compound  symmetry  system  theory  remark  calculated bandgap [eV]  expt.
LiLa2TaO6  #14  -  vdW-DF-C09  -  3.95  -
alpha-tetrathiafulvalene (C6H4S4)  #14  at 4 GPa  rVV10  -  0.89  -
AgCuSn2Te4  #42  -  DFT-HSE06  -  0.00  -
NaCa2BiCl8  P2/m  -  DFT-HSE06  -  4.64  -
SrCa3Sb4S8F4  #1  -  DD-r2SCANH with spin-orbit coupling  -  1.73  -
ordered W0.5Mo0.5S2  #187  -  DFT-HSE06  -  1.36  W0.5Mo0.5S2 (alloy, P63/mmc): band gap = 1.4 eV (photoluminescence at ambient conditions)
ScIr2Al  Fm-3m  on the lattice of ScIr2Cd  DFT-HSE06  -  0.00  -
BiSb3S6  #8  at 0.5 GPa  HSE06+D3(BJ)  -  1.01  -
Co2PdTe6  #162  -  DFT-HSE06  -  0.00  -
Na4RuH6  #128  -  r2SCAN+rVV10  -  2.34  -
Tl2MnPa2S6  C2/m  -  DFT-HSE06  -  1.60  -
Ga3BP3As  #38  -  rev-vdW-DF2  -  0.75  -
SiC2N4  #224  -  B3PW91  -  6.00  -
KMgBi  #129  -  DFT-HSE06  -  0.96  band gap = 0.02 eV (single crystal, 5.2 K, scanning tunnelling spectroscopy)
C12H4I4Se2S4  P-1  at 6 GPa  DFT-r2SCAN  doubtful: the gap is so narrow that the bands may be crossed or inverted  0.04  -
Ag2ZnSiS4  Pc  at 3 GPa  GLLB-SC  -  3.43  Ag2ZnSiS4 (Pc) at ambient pressure: optical gap = 3.28 eV (at an unstated temperature, by diffuse reflectance spectroscopy)